With r²SCAN, we obtain for GdLu7O12 in I212121 a hull distance of 5 meV atom⁻¹, an atomization energy per atom of 7.26 eV atom⁻¹ and a crystallographic density D_x of 9.26 g cm⁻³.
With GGA-PBEsol, we obtain for ZnTa2O6 in C2/m a compression modulus of 124 GPa.
With r2SCAN+rVV10 with HSE06 band edges, we obtain for orthorhombic Mo2C(010) deposited on trigonal SiO2(10-10) (remark: this method failed a lab check: a barrier's change between two metals on one substrate) a Schottky barrier to the conduction band of 2.80 eV and a Schottky barrier to the valence band of 5.07 eV.
With r2SCAN+SOC, we obtain for RbCO3 in R-3c a cell volume per atom of 20.2 Å³/atom. In experiments on RbCO3 (P21/c), the volume is 15.37 Å³/atom (diffraction).